First-principles data

Formula	Space group	Case	Method	Remark	Calculated band gap [eV]	experiment
Sr0.25Ba0.75Gd2O4	No. 62	disordered solid solution	DFT-HSE06	-	4.77	-
CdCo2F6	No. 162	-	DFT-HSE06	-	3.99	-
Pd6Cu5Ag	No. 65	-	DFT-r2SCAN	-	0.00	-
KCu2PaSe4	C2/m	-	an optimally tuned hybrid with spin-orbit coupling	-	1.86	-
Sr-åkermanite (Sr2MgSi2O7)	P-421m	on the r2SCAN structure	HISS	-	7.25	optical gap = 7.29 eV (powder, 10 K, host exciton peak in synchrotron VUV excitation spectrum)
Mg4N2S	No. 63	-	DFT-HSE06	-	2.46	-
CaMgGe	No. 129	-	DFT (LDA)	doubtful: the gap is so narrow that the bands may be crossed or inverted	0.03	-
Bi2O3	No. 60	-	r2SCANh	-	3.56	Bi2O3 (α): band gap = 2.85 eV (indirect)